First-principles data

We ran DFT-LDA on CS14 (R-3m) (at 0.5 GPa) and found that its calculated lowest direct bandgap is 1.935 eV.
We ran r²SCAN on gadolinium hafnate (Gd2Hf2O7) (#12) (remark: without LO-TO splitting) and found that its maximum zone-center phonon frequency (no LO-TO splitting) is 839 cm⁻¹. When Gd2Hf2O7 (Fd-3m) is measured, the highest zone-centre phonon is 767 cm⁻¹ (powder, Raman).
We ran optPBE-vdW on CaTaIr(101) (#129) (film 11.2 angstroms in thickness) and found that its work function φ is 3.98 eV.
We ran r2SCAN+rVV10 on K2Y2PuS6 (#12) and found that its calculated energy band gap is 0.74 eV.
We ran r²SCAN on SrZrSi2O7 (#14) (remark: without LO-TO splitting) and found that its maximum zone-center phonon frequency (no LO-TO splitting) is 1106 cm⁻¹.
When ordered HgTe0.75Se0.25 (#115) is calculated with r2SCAN+rVV10, the calculated energy band gap is 0.00 eV.
We ran r2SCAN shifted to the HSE06 gap on CdPa2O6 (#71) and found that its absorption threshold for vertical transitions at α = 1 μm⁻¹ is 4.58 eV, its calculated energy difference ΔE (absorption onset minus band gap) is 0.33 eV, its absorption threshold for vertical transitions at α = 10 μm⁻¹ is 4.84 eV, its direct contribution to the absorption coefficient at 589 nm is 0.00 per μm and its photovoltaic efficiency limit of a 0.5 μm film from direct optical transitions is 0.0 %.
We ran r²SCAN on ZrMnRh2 (Fm-3m) and found that its volume is 15.9 A^3/atom.
We ran r2SCAN+rVV10 and r2SCAN on ZnC4N6 (Pnma) and found that its position of the strongest Raman peak is 2346 cm⁻¹, its integrated intensity of the strongest Raman line as a percentage of the total is 16, its absolute Raman scattering efficiency of the strongest line is 180 ×10⁻⁹ per cm per sr, its Raman efficiency (total) is 1100 ×10⁻⁹ per cm per sr and its mean optical dielectric constant is 2.76.
When C7H6N2 (#4) (at 2 GPa) is calculated with HSE06+D3, the volume is 8.5 A^3/atom. In the lab, C7H6N2 (P21) at ambient pressure shows a volume of 9.55 Å³/atom (110 K, diffraction).
When Cu5IrCl12 (#12) is calculated with r2SCAN+U+rVV10, the ΔHf is -0.72 eV/atom.
When Ru7B3 (P63mc) is calculated with r²SCAN, the main component Vzz of the EFG tensor at B is -0.54 ×10²¹ V/m², the quadrupole asymmetry parameter for boron is 0.17, the absolute value of the nuclear quadrupole coupling constant of boron is 0.529 MHz and the highest pure quadrupole resonance frequency of boron is 0.266 MHz.
We ran SOGGA on Cd2Sn2PSb3 (#5) (biaxially strained by -2.4% in the (001) plane) and found that its strain energy is 8.478 meV atom⁻¹ and its half-trace of the in-plane stress tensor (compression negative) is -1.746 GPa.
When TiAu4 (#87) is calculated with r²SCAN, the vibrational Helmholtz energy A_vib at 50 K is 20 meV atom⁻¹, the vibrational Helmholtz energy A_vib at 100 K is 14 meV atom⁻¹, the vibrational Helmholtz energy A_vib at 200 K is -14 meV atom⁻¹, the vibrational Helmholtz energy A_vib at 298 K is -53 meV atom⁻¹, the vibrational Helmholtz energy A_vib at 600 K is -216 meV atom⁻¹ and the vibrational Helmholtz energy A_vib at 1000 K is -493 meV atom⁻¹.
When Rb6NbI12 (#148) is calculated with r2SCAN+rVV10, the saturation magnetization is 0.011 T and the spin polarization P at the Fermi energy is -100 %.
We ran DD-RSH-CAM on F_{i} in B-tantalum pentoxide (#15) and found that its (3+/2+) CTL above the VBM is 1.70 eV, its (3+/2+) CTL below the CBM is 4.01 eV, its (2+/+) CTL above the VBM is 2.67 eV, its (2+/+) CTL below the CBM is 3.04 eV, its (+/−) CTL above the VBM is 2.72 eV and its (+/−) CTL below the CBM is 2.99 eV.
We ran SevenNet-0 (machine-learned potential) on VCu2(10-10) (#191) (film 17.9 angstroms in thickness) and found that its surface energy is 1.82 J/m2.
We ran r²SCAN on a 2D form of WMoS3Se (uniaxially strained in-plane by -2%, normal to a shortest lattice vector) and found that its calculated lowest direct bandgap is 1.781 eV.
We ran r²SCAN on neutral V_{Rh} in RhPd3Ge4 (#6) (supercell size: 32 atoms) and found that its average outward relaxation of the first-neighbor shell around the defect is -0.062 Å and its maximum host-atom displacement Δr_max is 0.124 Å.
We ran r2SCAN+rVV10 on C14H11ClN2O4S (P21) and found that its mean Bader charge on carbon atoms is 0.16 e, its mean Bader charge on hydrogen atoms is 0.25 e, its mean Bader charge on oxygen atoms is -1.30 e, its mean Bader charge on nitrogen atoms is -1.37 e, its mean Bader charge on sulfur atoms is 3.22 e and its mean Bader charge on chlorine atoms is -0.23 e.
We ran r²SCAN on V2FeNi (P4/mmm) and found that its number of 3d electrons per vanadium atom in filled states is 3.9, its normalized first moment of the occupied V 3d projected density of states about EF is -2.25 eV, its number of 3d electrons per iron atom in filled states is 6.8, its normalized first moment of the occupied Fe 3d projected density of states about EF is -2.89 eV, its number of 3d electrons per nickel atom in filled states is 8.8 and its normalized first moment of the occupied Ni 3d projected density of states about EF is -2.67 eV.
When DyMgSn (#139) is calculated with r²SCAN, the plasma energy ħω_p along a is 3.6 eV and the c-axis plasma frequency is 2.2 eV.
When Bi2Ga2Cr2O9 (#55) is calculated with r2SCAN+U, the volume is 13.1 A^3/atom.
When TiSnNbO6 (#163) is calculated with r2SCAN+U (remark: may be too low, without LO-TO splitting), the largest phonon frequency in the Brillouin zone is 638 cm⁻¹.
When holes in RbBS2 (R-3c) is calculated with r2SCAN + SOC, the largest ratio of power factor to scattering time at room temperature is 5.2 ×10¹⁰ W/(m K² s), the largest ratio of power factor to scattering time at 600 K is 7.5 ×10¹⁰ W/(m K² s) and the largest ratio of power factor to scattering time at 900 K is 7.9 ×10¹⁰ W/(m K² s).
When SrIn2UBr8 (#2) is calculated with HSE, the calculated direct gap Eg^dir is 2.18 eV.
We ran r²SCAN on AgZn4Ga4 (#139) and found that its worst-axis ρ0λ is 8.61 ×10⁻¹⁶ Ω m².
We ran r2SCAN+rVV10 on rock-salt scandium bismuthide and found that its σ_abs/V for a small spherical nanoparticle in water at λ = 400–700 nm is 12 μm²/μm³ and its σ_abs/V for a small spherical nanoparticle in water at λ = 700–1350 nm is 3.8 μm²/μm³.
We ran r2SCAN + SOC on ScHfCo (#12) and found that its Co orbital moment for magnetization along [0.16 0 1] is 0.040 μ_B, its Sc orbital magnetic moment (spin quantization axis along b) is -0.003 μ_B and its Hf orbital magnetic moment (spin quantization axis along b) is -0.007 μ_B.
When Mg2SiO4 (P-3m1) (+1% biaxial strain in the (0001) plane) is calculated with r2SCAN+D3(BJ)-ATM, the static dielectric constant ε0 is 7.7. As measured, unstrained Mg2SiO4 (forsterite, Pnma) has a static permittivity of 6.2 (at 1 MHz).
We ran GGA-PBEsol on SrMg2H6 (#123) (at 12 GPa) and found that its volume is 10.3 A^3/atom.
When potassium nitrate phase IV is calculated with r²SCAN, the absolute value of the nuclear quadrupole coupling constant of nitrogen is 0.073 MHz and the highest pure quadrupole resonance frequency of nitrogen is 0.068 MHz.